DFT results

[DFT-r2SCAN] Ti5As3 (P63/mcm): distance to the convex hull = 38 meV per atom, crystal binding energy relative to isolated atoms = 4.97 eV per atom, electronic density of states at the Fermi level N(EF) = 0.66 per eV per atom, band-structure Sommerfeld coefficient γ_band = 12.48 mJ/(mol K²), density ρ = 6.07 g/cc
[r2SCAN+rVV10] Y4AsTe2Se (P2/m): distance to the convex hull = 18 meV per atom, crystal binding energy relative to isolated atoms = 5.32 eV per atom, electronic density of states at the Fermi level N(EF) = 0.37 per eV per atom, band-structure Sommerfeld coefficient γ_band = 6.96 mJ/(mol K²), density ρ = 5.99 g/cc, spin-orbit-corrected formation energy per atom = -1.796 eV per atom
[a learned potential, harmonic, on a structure that the potential relaxed and DFT didn't] Rb2BaCu (P-3m1): upper-to-lower edge frequency ratio of the lowest phonon band gap (machine-learning potential, 1 if no gap) = 1, zero-point energy from a machine-learned potential = 11.3 meV per atom, S_vib (298 K, MLIP) = 237.6 J/(mol K)
[DFT-r2SCAN] Hf4ON (P21/c): distance to the convex hull = 41 meV per atom, crystal binding energy relative to isolated atoms = 7.13 eV per atom, electronic density of states at the Fermi level N(EF) = 0.43 per eV per atom, band-structure Sommerfeld coefficient γ_band = 6.12 mJ/(mol K²), density ρ = 13.49 g/cc, spin-orbit-corrected formation energy per atom = -1.615 eV per atom
[DFT-r2SCAN] Ni2RuPt (P4/mmm): distance to the convex hull = 105 meV per atom, crystal binding energy relative to isolated atoms = 5.29 eV per atom, electronic density of states at the Fermi level N(EF) = 0.77 per eV per atom, band-structure Sommerfeld coefficient γ_band = 7.32 mJ/(mol K²), density ρ = 13.76 g/cc, spin-orbit-corrected formation energy per atom = 0.029 eV per atom
[DFT-r2SCAN] Nd2Ta2O7Cl2 (C2/m): CV at 50 K = 44 J/(mol K), CV at 100 K = 125 J/(mol K), CV at 200 K = 218 J/(mol K), CV at 298 K = 261 J/(mol K), CV at 600 K = 304 J/(mol K), CV at 1000 K = 317 J/(mol K)
[DFT-PBEsol] löllingite (FeAs2), under an applied pressure of 8 GPa: softest optical mode frequency at q = 0 (negative if unstable) = 133.1 cm⁻¹, direction-averaged CLTE at room temperature = 6.031 ×10⁻⁶ K⁻¹, mode-averaged Grüneisen parameter at room temperature = 1.351, isobaric heat capacity Cp at room temperature = 66.72 J/(mol K), S(298.15 K) = 71.85 J/(mol K); vs experiment: FeAs2 (Pnnm) at ambient pressure: standard entropy 80.1 J/(mol K) (298.15 K, evaluated compilation); FeAs2 (loellingite, Pnnm) at ambient pressure: heat capacity 70.83 J/(mol K) (298 K)
[DFT-r2SCAN] AuGa2 with Cu on 1 of 7 Au sites: volume change on formation from the elements = 0.654 %, ΔHf = -0.206 eV/atom, E_hull (compound itself excluded from the hull) = -0.0019 eV/atom
[r2SCAN, harmonic] Ca2CuAg (Amm2): upper-to-lower edge frequency ratio of the lowest phonon band gap (r2SCAN, 1 if no gap) = 1, zero-point energy EZP from r2SCAN phonons = 22.3 meV per atom, vib. entropy (298 K, r2SCAN) = 163.2 J/(mol K)
[PBEsol+DMFT] FeAsS4 (C2/m) (remark: not the ground state): electronic specific heat coefficient = 38.772 mJ/(mol K²)
[r2SCAN, harmonic, at constant volume] BaC2 (R-3m): harmonic heat capacity CV at 298 K (r2SCAN) = 62.1 J/(mol K); vs experiment: BaC2 (I4/mmm): heat capacity 63.9 J/(mol K) (298.15 K)
[PBEsol+DMFT] L12 Ni3Al, +1% [001] uniaxial strain: electronic specific heat coefficient = 21.400 mJ/(mol K²); vs experiment: unstrained Ni3Al (Pm-3m): Sommerfeld coefficient 35.732 mJ/(mol K²)
[DFT-r2SCAN] La2Ag3AuGa4 (P-4m2): distance to the convex hull = 68 meV per atom, crystal binding energy relative to isolated atoms = 3.62 eV per atom, electronic density of states at the Fermi level N(EF) = 0.59 per eV per atom, band-structure Sommerfeld coefficient γ_band = 14.0 mJ/(mol K²), density ρ = 8.49 g/cc, spin-orbit-corrected formation energy per atom = -0.504 eV per atom
[DFT-r2SCAN] LiGaGe (P63mc): distance to the convex hull = 9 meV per atom, crystal binding energy relative to isolated atoms = 3.08 eV per atom, electronic density of states at the Fermi level N(EF) = 0.01 per eV per atom, band-structure Sommerfeld coefficient γ_band = 0.06 mJ/(mol K²), density ρ = 4.85 g/cc; vs experiment: density 4.84 g/cm³ (hexagonal, from lattice constants)
[r2SCAN+U] Ba5Ho8Mn4O21 (I4/m): S_vib at 50 K = 80 J/(mol K), S_vib at 100 K = 277 J/(mol K), S_vib at 200 K = 661 J/(mol K), S_vib at 298 K = 958 J/(mol K), S_vib at 600 K = 1562 J/(mol K), S_vib at 1000 K = 2033 J/(mol K)
[DFT-r2SCAN] Sr4Al6O12Te (I-43m): CV at 50 K = 97 J/(mol K), CV at 100 K = 200 J/(mol K), CV at 200 K = 334 J/(mol K), CV at 298 K = 414 J/(mol K), CV at 600 K = 518 J/(mol K), CV at 1000 K = 552 J/(mol K)
[r2SCAN+U] KFeMo2O8 (C2/c): CV at 50 K = 55 J/(mol K), CV at 100 K = 120 J/(mol K), CV at 200 K = 191 J/(mol K), CV at 298 K = 227 J/(mol K), CV at 600 K = 272 J/(mol K), CV at 1000 K = 289 J/(mol K)
[DFT-r2SCAN] Y3SiSe2 (Immm): distance to the convex hull = 0.0 meV per atom, crystal binding energy relative to isolated atoms = 5.43 eV per atom, electronic density of states at the Fermi level N(EF) = 0.28 per eV per atom, band-structure Sommerfeld coefficient γ_band = 3.96 mJ/(mol K²), density ρ = 5.12 g/cc
[PBEsol+DMFT] Ru7Al2 (P-3m1): electronic specific heat coefficient = 46.557 mJ/(mol K²)
[DFT-r2SCAN] Sr2Au7Ga2 (C2/m): distance to the convex hull = 79 meV per atom, crystal binding energy relative to isolated atoms = 3.52 eV per atom, electronic density of states at the Fermi level N(EF) = 0.38 per eV per atom, band-structure Sommerfeld coefficient γ_band = 10.0 mJ/(mol K²), density ρ = 11.67 g/cc, spin-orbit-corrected formation energy per atom = -0.500 eV per atom
[PBEsol+DMFT] W2CoNi (010) (C2/m), d_slab = 4.2 Å: electronic specific heat coefficient = 21.508 mJ/(mol K²)
[DFT-r2SCAN] Sc8HfZr2 (C2/m): distance to the convex hull = 79 meV per atom, crystal binding energy relative to isolated atoms = 4.47 eV per atom, electronic density of states at the Fermi level N(EF) = 1.32 per eV per atom, band-structure Sommerfeld coefficient γ_band = 34.2 mJ/(mol K²), density ρ = 4.47 g/cc, spin-orbit-corrected formation energy per atom = 0.069 eV per atom
[PBEsol+DMFT] Fe2CoNiB4 (Cm): electronic specific heat coefficient = 47.096 mJ/(mol K²)
[DFT-r2SCAN] Zr5Ru3 (P4/mmm): distance to the convex hull = 22 meV per atom, crystal binding energy relative to isolated atoms = 6.44 eV per atom, electronic density of states at the Fermi level N(EF) = 0.65 per eV per atom, band-structure Sommerfeld coefficient γ_band = 12.24 mJ/(mol K²), density ρ = 8.48 g/cc
[a learned potential, harmonic, on a structure that the potential relaxed and DFT didn't] Ba3Nb32VO56 (Pm), element: V: upper-to-lower edge frequency ratio of the lowest phonon band gap (machine-learning potential, 1 if no gap) = 1, zero-point energy from a machine-learned potential = 67.6 meV per atom, S_vib (298 K, MLIP) = 1619 J/(mol K), vanadium phonon band centre from a machine-learned interatomic potential = 248 cm⁻¹, single-axis rms vibrational amplitude of vanadium at 298 K with a machine learning interatomic potential = 0.070 Å
[PBEsol+DMFT] NiTeS2 (11-20) (R-3m), d_slab = 5.1 Å: electronic specific heat coefficient = 9.304 mJ/(mol K²)
[DFT-r2SCAN] Li10B14O25Cl2 (F23): CV at 50 K = 46 J/(mol K), CV at 100 K = 199 J/(mol K), CV at 200 K = 495 J/(mol K), CV at 298 K = 709 J/(mol K), CV at 600 K = 1040 J/(mol K), CV at 1000 K = 1173 J/(mol K)
[DFT-r2SCAN] TlHCO2 (Pnna): S_vib at 50 K = 31.5 J/(mol K), S_vib at 100 K = 65.5 J/(mol K), S_vib at 200 K = 111.5 J/(mol K), S_vib at 298 K = 141.0 J/(mol K), S_vib at 600 K = 201.5 J/(mol K), S_vib at 1000 K = 254.0 J/(mol K)
[DFT-r2SCAN] SrPtN (P4/mmm): distance to the convex hull = 21 meV per atom, crystal binding energy relative to isolated atoms = 4.89 eV per atom, electronic density of states at the Fermi level N(EF) = 0.31 per eV per atom, band-structure Sommerfeld coefficient γ_band = 2.19 mJ/(mol K²), density ρ = 8.64 g/cc, spin-orbit-corrected formation energy per atom = -0.789 eV per atom
[DFT-PBEsol] A15 Mo3Ge: direction-averaged CLTE at room temperature = 6.349 ×10⁻⁶ K⁻¹, mode-averaged Grüneisen parameter at room temperature = 1.874, isobaric heat capacity Cp at room temperature = 94.56 J/(mol K), S(298.15 K) = 114.00 J/(mol K)
[DFT-r2SCAN] Y2ReB6 (Pbam): distance to the convex hull = 0.0 meV per atom, crystal binding energy relative to isolated atoms = 6.56 eV per atom, electronic density of states at the Fermi level N(EF) = 0.19 per eV per atom, band-structure Sommerfeld coefficient γ_band = 3.96 mJ/(mol K²), density ρ = 7.30 g/cc, spin-orbit-corrected formation energy per atom = -0.670 eV per atom
[PBEsol+DMFT] Y2RuSi (P4/mmm): electronic specific heat coefficient = 4.592 mJ/(mol K²)